Computed values

r2SCAN + spin-orbit coupling predicts that LaCo2Ga2 in I4/mmm has a MCA constant of 0.53 MJ/m³ and an E_MAE of 0.15 meV per magnetic atom.
r2SCAN gives BaPt2Ga3 in Cmcm a mean Bader atomic volume of barium of 25.9 Å3, a mean Bader atomic volume of platinum of 22.8 Å3 and a mean Bader atomic volume of gallium of 16.1 Å3.
r2SCAN predicts that Zr3TiO8 in P21 has an ion-clamped dielectric constant (r²SCAN) of 5.35.
PBEsol predicts that VSe2 (vanadium diselenide) in Pnma (at the lattice parameters of HfSe2) has a lowest optical phonon frequency at Γ (imaginary shown as negative) of -32.09 cm-1.
PET-MAD-S 1.6 (machine-learned potential) predicts that In4AlP5 in Imm2 has a lowest optical phonon frequency at Γ (imaginary shown as negative) of 56.21 cm-1, a lattice thermal conductivity (κxx + κyy + κzz)/3 at 300 K of 24.95 W m-1 K-1 and a mean κ_lat of the monoisotopic crystal at T = 300 K of 25.03 W m-1 K-1.
r2SCAN predicts that Mg7SiN6 in Ibam has a main Raman peak position of 380 cm-1, a percentage of the total Raman spectral area in the strongest line of 25, a scattering efficiency of the strongest Raman line of 170 ×10⁻⁹ per cm per sr, a total Raman scattering efficiency S of 700 ×10⁻⁹ per cm per sr and an average electronic dielectric constant of 4.84.
r2SCAN gives CaLaNi2Ge4 in Amm2 an elastic constant C11 of 168 GPa, an elastic constant C12 of 44.3 GPa, an elastic constant C13 of 79.5 GPa, an elastic constant C22 of 140 GPa, an elastic constant C23 of 63.9 GPa and an elastic constant C33 of 159 GPa.
LDA gives MnFePb2 in P4/mmm a net magnetization of 1.6 μB per atom.
r2SCAN with HSE06 band edges predicts that crystalline MoTaC2 deposited on a-HfSiO4, with 4.5 interfacial O atoms per nm² (remark: a learned potential made the glass; doubtful) has a Schottky barrier to the valence band of 4.163 eV.
r2SCAN predicts that Re3Pd in P63/mmc has an interband ε2 averaged over 800–2500 nm of 42.
r2SCAN+U predicts that ZnMnO(PO4) in C2/c has an energy above hull (E_hull) of 25 meV per atom and a mass density of 4.25 g/cm³.
r2SCAN gives Zr4ZnCdC in P-1 a mean density of states in a window of roughly ±0.4 eV centred on EF of 0.687 states/eV per atom.
r2SCAN predicts that the (001) surface plane of Y3CoSi3 in C2/m (terminated by Y over Co) has an electron work function of 2.8 eV.
r2SCAN gives Sc2SnS4 in Cmcm a volume per atom of 21 A^3/atom.
PBEsol predicts that the (100) surface of CaPbO3 in Pnma (11.8 Å film) has a CBM depth below vacuum of 5.6 eV.
HSE06 predicts that K4Np3MoO12 in Im-3m has a calculated bandgap of 2.4 eV.
RPA@r2SCAN gives ScMoN3 in Pmc21 a ΔHf of -0.7 eV atom⁻¹.
PBE0 gives the Mg–Sc complex (Mg_Hf–Sc_Hf) in ordered Hf0.5Zr0.5O2 in Pc (long-range-ordered alloy) (remark: the host may rearrange around Mg_Hf–Sc_Hf(0)) a (0/1-) acceptor level above the valence band of 1.30 eV.
r2SCAN predicts that Ca2Pt2AlSn3 in Cm has a bare plasma frequency ωpl of 3.85 eV, a root mean square (RMS) electron velocity on the Fermi surface of 6.75 ×10⁵ m/s, a ρ·λ of 24.4 ×10⁻¹⁶ Ω m², a lowest plasma frequency ωp of 3.50 eV, a maximum plasma frequency of 4.19 eV and a resistivity × MFP along the best axis of 21.4 ×10⁻¹⁶ Ω m².
r2SCAN predicts that Cs2Rb3OsO6 in C2/m has a net magnetization of 0.1 μB per atom.
r2SCAN with HSE06 band edges gives a Mo antisite on the Zn site (Mo_Zn) in Zn3Mo2O9 in P21/m (Wyck. 2e, frac. coords [0.35, 0.25, 0.2]) a (3+/2+) triple donor level above the valence band of 1.23 eV, a (3+/2+) triple donor level below the conduction band of 3.26 eV, a (2+/1+) double donor level above the valence band of 2.35 eV and a (2+/1+) double donor level below the conduction band of 2.14 eV.
r2SCAN gives Ti5VSb2 in P-4m2 (remark: With all its spins parallel, the crystal lies 36 meV per spin above this order in r2SCAN, which is far less than in the model. So its spins don't follow the model, and none of these values can be relied on) a Neel temperature of 326 K, a magnetic ordering temperature in the mean-field approximation of 427 K, a θCW of -169 K, a magnon band width of 109 meV, a max. magnon speed of 39 km/s and a smallest spin wave velocity of 27 km/s.
PBEsol predicts that Sc2Ni8ZnAu in P-4m2 (SL with (m, n) = (1, 1)) has a mean density of states in a window of roughly ±0.4 eV centred on EF of 0.897 states/eV per atom.
r2SCAN gives Ca4Pd2Ag3 in P-3m1 a CIELAB lightness of 86, a colour parameter a* of -5, a CIELAB yellow-blue coordinate b* of 16 and a C* of 17.
Tersoff (force field) predicts that ordered Ge0.4Si0.6 in Imma (under biaxial strain of -1% in the (010) plane) has a total energy per atom referenced to zero strain of 2.582 meV per atom and a mean in-plane stress σ∥ (positive = tensile) of -1.997 GPa.
r2SCAN gives Ca4GeP4 in P42/nmc (evaluated at temperature T = 600 K) a frequency at 50% cumulative lattice thermal conductivity of 49 cm-1 and a frequency at 90% cumulative lattice thermal conductivity of 147 cm-1.
r2SCAN predicts that the P 2p level in MgCuP in P4/nmm (reference: CoP, in space group 62) has a binding energy EB (E_VBM = 0) of 128.76 eV, a BE shift of -0.74 eV, an initial-state component of the XPS chemical shift of -1.12 eV and a screening correction to the initial-state core-level shift of 0.38 eV.
r2SCAN gives HgZr(AsO4)2 in C2/m a m*h,b of 2.1 m₀, a mh at 9° to the (100) plane normal of 2.2 m₀ and an effective mass of holes at 9° to the c-axis of 7.3 m₀.
In the lab, K2S (Fm-3m) shows a volume of 33.65 Å³/atom (diffraction). r2SCAN+rVV10 predicts that antifluorite potassium sulfide has a volume per atom of 33 A^3/atom.
HSE06 predicts that FrAs2 in C2/m has a calculated smallest direct band-gap energy Eg,dir of 1.34 eV, a calculated band gap in the presence of spin-orbit coupling of 0.98 eV and a calculated minimum direct band gap with spin-orbit coupling of 1.33 eV.
r2SCAN + spin-orbit coupling gives marcasite FeTe2 in Pnnm (remark: The undoped crystal's own electrons and holes change the coefficient by 10 μV/K or more up to 10¹⁹ per cm³ at 600 K and up to 10²⁰ at 900 K, and the second set's often at heavier doping and lower temperature too. Those values hang on the gap, and on giving electrons and holes the same relaxation time. r2SCAN usually makes a gap too narrow) a Seebeck tensor component Scc at 300 K without doping of 550 μV/K, a Seebeck tensor component Scc at 600 K without doping of 267 μV/K and a Seebeck tensor component Scc at 900 K without doping of 144 μV/K.
r2SCAN+SOC gives Ba2ZnIn in Fm-3m a ΔHf of -0.3 eV atom⁻¹.